- half-Heusler ZrNiSn (space group F-43m): revPBE a-axis length 6.183 Å; vs measured: a = 6.109 Å (neutron powder diffraction)
- manganese nickel fluoride (MnNiF6) (space group R-3, #148): DFT-PBEsol a-axis length 4.949 Å, c-axis length 13.05 Å, calculated density 4.096 g cm⁻³, ⟨d_NN⟩ 1.839 Å; vs measured: a = 4.91, c = 13.17 Å (LiSbF6 type)
- YGa2 (space group P6/mmm): rev-vdW-DF2 a-axis length 4.197 Å, c-axis length 4.075 Å; vs measured: a = 4.211, c = 4.112 Å (diffraction)
- Ca6AgGa5 intermetallic (space group Cmmm, #65): DFT-PBEsol a-axis length 5.106 Å, lattice parameter b 15.33 Å, c-axis length 7.253 Å, calculated density 4.076 g cm⁻³, ⟨d_NN⟩ 3.123 Å, smallest interatomic separation 3.117 Å
- In2AlP2As (space group I-4m2, #119), +1.6% biaxial strain in the (001) plane: DFT-r2SCAN a-axis length 4.179 Å, c-axis length 17.17 Å, calculated density 4.358 g cm⁻³, ⟨d_NN⟩ 2.503 Å, minimum distance from In to its nearest neighbors 2.567 Å, longest In–X distance (X = first-shell neighbor) 2.616 Å
- IrPb2 intermetallic (space group Fm-3m, #225): DFT-r2SCAN a-axis length 6.632 Å, calculated density 13.81 g cm⁻³, ⟨d_NN⟩ 2.872 Å, avg. distance from Pb to its 4 NNs 2.872 Å
- IrNiCu4 intermetallic (space group P4/mmm, #123): DFT-r2SCAN a-axis length 2.600 Å, c-axis length 10.51 Å, calculated density 11.81 g cm⁻³, ⟨d_NN⟩ 2.504 Å
- ordered In0.8Al0.2P (space group R3m, #160): DFT-HSE06 a-axis length 4.111 Å, c-axis length 50.41 Å, calculated density 4.328 g cm⁻³, ⟨d_NN⟩ 2.493 Å
- ordered Hf0.5Zr1.5Pd (space group P4mm, #99), at 2 GPa: DFT-r2SCAN a-axis length 3.306 Å, c-axis length 10.73 Å, calculated density 9.418 g cm⁻³, ⟨d_NN⟩ 2.874 Å, minimum distance from Zr to its nearest neighbors 2.875 Å, longest Zr–X distance (X = first-shell neighbor) 3.736 Å
- antifluorite Mg2Ge: PBE+D3 a-axis length 6.324 Å; vs measured: a = 6.38 Å (antifluorite, 298 K)
- Ga2TaBiO8 (space group Cmmm), at 6 GPa: DFT-r2SCAN a-axis length 6.448 Å, lattice parameter b 6.557 Å, c-axis length 6.269 Å, calculated density 8.237 g cm⁻³, ⟨d_NN⟩ 1.971 Å, average Bi-site bond length (6 nearest neighbors) 2.091 Å
- tantalum tin telluride (Ta2Sn3Te10) (space group P-3m1, #164), +3% biaxial strain in the (0001) plane: r2SCAN+D3(BJ) a-axis length 4.079 Å, c-axis length 32.78 Å, calculated density 7.009 g cm⁻³, ⟨d_NN⟩ 2.910 Å, minimum distance from Te to its nearest neighbors 2.865 Å, longest Te–X distance (X = first-shell neighbor) 2.942 Å
- In2W3O12 (space group Pbcn), -1.5% biaxial strain in the (001) plane: DFT-HSE06 a-axis length 13.39 Å, lattice parameter b 9.572 Å, c-axis length 9.916 Å, calculated density 5.084 g cm⁻³, ⟨d_NN⟩ 1.803 Å, minimum distance from O to its nearest neighbors 1.758 Å; vs measured: In2W3O12 (Pbcn): a = 13.382, b = 9.614, c = 9.713 Å (diffraction, on the paper's own axes)
- lithium gold carbide (LiAuC2) (space group P-6m2, #187): DFT-r2SCAN a-axis length 3.785 Å, c-axis length 5.201 Å
- RbIO3 (space group Pmn21, #31), P at the O position (P_O) (2-fold site), 1 in 24: DFT-HSE06 a-axis length 6.494 Å, lattice parameter b 4.785 Å, c-axis length 6.607 Å, mean distance between the dopant and the closest atom 2.366 Å, relative change in volume per atom 6.890 %
- uranium gold silicide (UAu2Si2) (space group P4/nmm, #129): DFT-PBEsol (remark: not the ground state) a-axis length 4.323 Å, c-axis length 9.754 Å, calculated density 12.54 g cm⁻³, ⟨d_NN⟩ 2.592 Å
- NbPd5 intermetallic (space group C2/m, #12), Pt at the Pd position (Pt_Pd) (site 2 of 3), 5% Pt: DFT-r2SCAN a-axis length 4.825 Å, lattice parameter b 8.367 Å, c-axis length 4.788 Å, average distance from the impurity site to the 12 nearest atoms 2.782 Å, relative change in volume per atom 0.155 %
- ZrTaMo2S8 (space group Pmm2), +1% biaxial strain in the (010) plane: r2SCAN+rVV10 a-axis length 3.334 Å, lattice parameter b 12.22 Å, c-axis length 5.827 Å, calculated density 5.039 g cm⁻³, ⟨d_NN⟩ 2.446 Å, minimum distance from Zr to its nearest neighbors 2.516 Å
- Ba3Mg4Zn4 intermetallic (space group I-42m, #121): DFT-r2SCAN a-axis length 8.632 Å, c-axis length 8.627 Å
- enargite-type Cu3SbS4, Nb at the Sb position (Nb_Sb), 1 in 4: DFT-r2SCAN a-axis length 7.532 Å, lattice parameter b 6.518 Å, c-axis length 6.255 Å, average distance from the impurity site to the 4 nearest atoms 2.323 Å, relative change in volume per atom -0.811 %
- Li2WO3(TeO3) (space group P21/c, #14): revPBE+D3 a-axis length 5.373 Å, lattice parameter b 12.902 Å, c-axis length 8.487 Å, unit-cell angle β 125.15 °
- anatase TiO2 (space group I41/amd, #141), +1.5% uniaxial strain along [110]: DFT-r2SCAN a-axis length 3.803 Å, c-axis length 9.531 Å, calculated density 3.848 g cm⁻³, ⟨d_NN⟩ 1.943 Å, minimum distance from O to its nearest neighbors 1.943 Å, longest O–X distance (X = first-shell neighbor) 1.984 Å; vs measured: unstrained TiO2 (anatase, I41/amd): a = 3.8 Å (XRD), density = 3.894 g/cm³ (298 K)
- cesium sodium iridium chloride (Cs2NaIrCl6) (space group P-3m1, #164): DFT-r2SCAN a-axis length 7.262 Å, c-axis length 6.526 Å, calculated density 3.865 g cm⁻³, ⟨d_NN⟩ 2.653 Å
- Ca2Mg2Cu, (11-20) film, about 8 Å thick (on the ordered crystal's own axes): DFT-PBEsol a-axis length 6.119 Å, lattice parameter b 8.039 Å, ⟨d_NN⟩ 2.782 Å, distance between the outermost atomic planes 5.269 Å